Computed values

HSE06 gives ZrPt3 [I4/mmm] a cell volume per atom of 16.3 Å³/atom. Measurements on ZrPt3 (Pm-3m) find a volume of 15.88 Å³/atom (diffraction).
HSE06 predicts that wurtz-kesterite Li2ZnSnSe4 has a cell volume per atom of 24.9 Å³/atom. In experiments on it, the volume is 24.45 Å³/atom (296 K, diffraction).
r²SCAN predicts that Zr3NiRhPdAl3 [P-6] has a cell volume per atom of 16.9 Å³/atom.
HSE06 gives V2MoAl [P42/mmc] a cell volume per atom of 14.0 Å³/atom.